{"compound": "cubic Y2PtCu", "space_group": "Fm-3m, cubic", "method": "r²SCAN", "cell volume per atom [Å³/atom]": 20.9}
{"compound": "AlB2-type niobium diboride", "space_group": "P6/mmm, hexagonal", "system": "at 6 GPa", "expt.": "NbB2 (P6/mmm) at ambient pressure: band gap 0 eV (a metal, no gap)", "method": "LDA", "calculated bandgap energy [eV]": 0.00}
{"compound": "rhombohedral KTiO2", "space_group": "R-3m, rhombohedral", "method": "GGA-PBEsol", "E_f [eV/atom]": -2.42}
{"compound": "CoPd3Ge2Si2", "space_group": "Pm", "system": "at 9 GPa", "method": "GGA-PBEsol", "calculated bandgap energy [eV]": 0.00}
{"compound": "tetragonal LaIrZnGe2", "space_group": "P4/nmm, tetragonal", "method": "r²SCAN", "cell volume per atom [Å³/atom]": 19.5}
{"compound": "monoclinic MnSbO3F", "space_group": "Cc, monoclinic", "method": "r²SCAN+U", "net magnetization [μ_B/atom]": 0.00}
{"compound": "GaBAs2", "space_group": "P-4m2", "method": "MACE-MPA-0 (machine-learned potential)", "cell volume per atom [Å³/atom]": 18.5}
{"compound": "NiAs-type nickel monotelluride", "method": "GGA-PBEsol", "intrinsic resistivity at 300 K [μΩ-cm]": 16.2}
{"compound": "orthorhombic MoRuP", "space_group": "Pnma, orthorhombic", "method": "r²SCAN", "highest magnetic moment on any atom [μ_B]": 0.49, "net magnetization [T]": 0.00, "absolute DOS spin polarization at EF [%]": 0.0, "energetic preference for ferromagnetism over the lowest-lying alternative ordering [meV per magnetic atom]": -8}
{"compound": "tetragonal K2HgSnTe4", "space_group": "I-42m, tetragonal", "method": "r²SCAN+rVV10 with independent particles and HSE06's gap, where absorption reaches 1 per μm", "remark": "by direct transitions alone, 0.51 eV above the indirect gap", "photon energy at which the absorption coefficient reaches 1 μm⁻¹ [eV]": 1.61}
{"compound": "fluorite-type nickel disilicide", "system": "at 6 GPa", "method": "GFN1-xTB (tight binding)", "lowest optical phonon frequency at Γ (imaginary shown as negative) [cm^-1]": 205.2}
{"compound": "rhombohedral GaSiS", "space_group": "R-3m, rhombohedral", "method": "r²SCAN+rVV10", "density [g/cm3]": 3.37, "decomposition energy ΔEd (compound minus competing phases) [meV atom⁻¹]": 27, "cohesive energy (E_coh) [eV/atom]": 4.13}